DFT results

Q: What does r²SCAN give for bismuth niobate (BiNbO<sub>4</sub>) (C2/c, monoclinic)?
A: The energy of formation is -2.17 eV/atom.

Q: What does r²SCAN give for BaMgCu<sub>2</sub>Si<sub>2</sub> (P-3m1, trigonal)?
A: The states at the Fermi level per eV per atom of its element (Ba 5d) is 0.74, the states at the Fermi level per eV per atom of its element (Cu 3d) is 0.15 and the states at the Fermi level per eV per atom of its element (Si 3p) is 0.74.

Q: What does r²SCAN give for Li8PoO6 (R-3)?
A: The field gradient Vzz (Po) is -0.86 ×10²¹ V/m², the field gradient's asymmetry (Po) is 0.00, the field gradient Vzz (O) is 3.31 ×10²¹ V/m², the field gradient's asymmetry (O) is 0.23, the quadrupole coupling size (O) is 2.05 MHz and the highest NQR line (O) is 0.609 MHz.

Task: estimate the r2SCANh, of the electrons alone, at long wavelengths result for lithium perrhenate (LiReO<sub>4</sub>) (I4<sub>1</sub>/a, tetragonal).
Answer: birefringence 0.055 and refractive index 1.718

Task: estimate the r2SCAN+rVV10 result for a-ZrO<sub>2</sub>–SrO–Al<sub>2</sub>O<sub>3</sub> (71.7 mol% ZrO<sub>2</sub>, 19.6 mol% SrO, 8.7 mol% Al<sub>2</sub>O<sub>3</sub>) (remark: a learned potential made the glass).
Answer: density 4.93 g/cm³

Q: What does r2SCAN+SOC give for SrCa<sub>2</sub>As<sub>2</sub> (P-3m1, trigonal)?
A: The undoped conductivity over relaxation time (900 K) is 9.2e-05 ×10¹⁸ per Ω m s.

Q: What does GGA-PBEsol give for Si<sub>2</sub>Ge<sub>3</sub>C (Imm2, orthorhombic) (+2.25% shear deformation between [010] and [100])?
A: The lowest optical phonon at the zone centre (negative if imaginary) is 88.98 cm⁻¹.

Q: What does r²SCAN give for YIrP (P6<sub>3</sub>/mmc, hexagonal)?
A: The reflectance (450 nm) is 40 %, the reflectance (550 nm) is 51 %, the reflectance (633 nm) is 50 % and the reflectance (650 nm) is 50 %.

Q: What does r²SCAN give for SrScPt (P4/nmm, tetragonal)?
A: The states at the Fermi level per eV per atom of its element (Sr 4d) is 0.78, the states at the Fermi level per eV per atom of its element (Sc 3d) is 1.33 and the states at the Fermi level per eV per atom of its element (Pt 5d) is 0.14.

Q: What does r²SCAN give for tetragonal perovskite PTO?
A: The volume is 13.2 Å³/atom.
Measurements on PbTiO3 (P4mm) find a volume of 12.62 Å³/atom (298 K, diffraction).

Q: What does r²SCAN give for silver tin diselenide (AgSnSe<sub>2</sub>) (P4/mmm, tetragonal)?
A: The mean Bader basin volume (Ag) is 19.4 Å³, the mean Bader basin volume (Sn) is 20.4 Å³ and the mean Bader basin volume (Se) is 26.8 Å³.

Task: estimate the r2SCAN's bands fitted to HSE06's (with spin-orbit coupling) result for alpha-ZnP2 (P43212).
Answer: band gap of the bands used, in HSE06 with spin-orbit coupling 2.18 eV

Task: estimate the r²SCAN result for CuPS<sub>3</sub> (P4<sub>2</sub>/mnm, tetragonal) (T = 600 K).
Answer: frequency below which heat is carried (50%) 37 cm-1 and frequency below which heat is carried (90%) 62 cm-1

Q: What does r²SCAN give for PaOS (P4/nmm, tetragonal)?
A: The electrons per atom (filled shells, S 3p) is 4.4 and the band centre from the valence band top (filled shells, S 3p) is -4.00 eV.

Q: What does r²SCAN give for Ta<sub>2</sub>RuB<sub>2</sub> (P4/mbm, tetragonal)?
A: The wavelength (dip in reflectance) is 420 nm and the reflectance (dip in reflectance) is 47 %.

Task: estimate the r²SCAN result for ThPd (Pnma, orthorhombic).
Answer: interband ε2 (3 eV) 10 and interband ε2 (5 eV) 10

Task: estimate the SevenNet-l3i5 (machine-learned potential) result for argyrodite Li<sub>6</sub>PO<sub>5</sub>Cl.
Answer: volume 11.2 Å³/atom

Task: estimate the r²SCAN result for Ba<sub>8</sub>Y<sub>3</sub>Pt<sub>4</sub>O<sub>18</sub> (Pm-3m, cubic).
Answer: electrons per atom (filled shells, O 2p) 5.1 and band centre from the Fermi level (filled shells, O 2p) -3.26 eV

Task: estimate the r²SCAN result for Mg16IrAl12 (R3m).
Answer: nearest neighbours (Mg–Ir) 2.57 Å, nearest neighbours (Al–Al) 2.60 Å, nearest neighbours (Mg–Al) 2.85 Å and nearest neighbours (Mg–Mg) 2.92 Å

Q: What does r²SCAN give for Nb<sub>2</sub>NiSi<sub>2</sub> (Immm, orthorhombic)?
A: The volume is 14.1 Å³/atom.

Q: What does HSE give for Dy(SeO<sub>3</sub>)Cl (Pnma, orthorhombic) (remark: 4f levels left out)?
A: The theoretical band gap is 6.03 eV.

Task: estimate the r2SCAN+SOC result for tungstenite (tungsten disulfide) (P6<sub>3</sub>/mmc, hexagonal) (remark: The undoped crystal's own electrons and holes change the coefficient by 10 μV/K or more up to 10¹⁸ per cm³ at 900 K, and the second set's often at heavier doping and lower temperature too. Those values hang on the gap, and on giving electrons and holes the same relaxation time. r2SCAN usually makes a gap too narrow. HSE06 gives these bands a gap of 1.60 eV).
Answer: undoped conductivity over relaxation time (a, 600 K) 0.00011 ×10¹⁸ per Ω m s, undoped conductivity over relaxation time (a, 900 K) 0.0090 ×10¹⁸ per Ω m s, undoped conductivity over relaxation time (c, 600 K) 9.3e-05 ×10¹⁸ per Ω m s and undoped conductivity over relaxation time (c, 900 K) 0.0074 ×10¹⁸ per Ω m s

Task: estimate the r²SCAN result for CaIrIn (Pnma).
Answer: energy of formation -0.53 eV/atom

Task: estimate the r²SCAN result for Li<sub>2</sub>In<sub>2</sub>GeS<sub>6</sub> (Cc, monoclinic).
Answer: elastic constant (C11) 58.3 GPa, elastic constant (C12) 21.5 GPa, elastic constant (C13) 16.3 GPa, elastic constant (C22) 42.2 GPa, elastic constant (C23) 14.8 GPa and elastic constant (C33) 63.3 GPa

Task: estimate the r²SCAN result for Ti<sub>3</sub>SnB (Pm-3m, cubic).
Answer: energy of formation -0.53 eV/atom

Q: What does LDA give for Na2ScGaS4 (I-4)?
A: The static permittivity is 8.4.

Q: What does r²SCAN give for CrMnFeGe (Imm2, orthorhombic)?
A: The cohesive energy is 3.80 eV/atom and the density is 7.37 g/cm³.

Task: estimate the r²SCAN result for WOsB<sub>2</sub> (Amm2, orthorhombic).
Answer: density 16.19 g/cm³, energy above competing phases 270 meV/atom, cohesive energy 7.17 eV/atom and states at Fermi level 0.49 per eV per atom

Task: estimate the HSE result for LiSr<sub>2</sub>Co<sub>2</sub>N<sub>3</sub> (C2/c, monoclinic).
Answer: theoretical band gap 1.91 eV

Q: What does HISS give for ScCuHf<sub>2</sub>N<sub>4</sub> (Cmcm, orthorhombic)?
A: The theoretical smallest direct gap is 1.752 eV.

Task: estimate the r²SCAN result for Ag<sub>2</sub>Ta<sub>4</sub>O<sub>11</sub> (R-3c, rhombohedral).
Answer: electron mass (in the ab plane) 0.47 m_e and electron mass (along c) 0.78 m_e

Task: estimate the r2SCAN+SOC result for electrons in Ga4SnSb2Te (I-42m) (remark: The undoped crystal's own electrons and holes change the coefficient by 10 μV/K or more up to 10¹⁸ per cm³ at 600 K and up to 10¹⁹ at 900 K, and the second set's often at heavier doping and lower temperature too. Those values hang on the gap, and on giving electrons and holes the same relaxation time. r2SCAN usually makes a gap too narrow. HSE06 gives these bands a gap of 0.63 eV).
Answer: Seebeck coefficient at 300 K (doping 1e+18 per cm³) -110 μV/K, Seebeck coefficient at 300 K (doping 1e+19 per cm³) -121 μV/K and Seebeck coefficient at 300 K (doping 1e+20 per cm³) -79 μV/K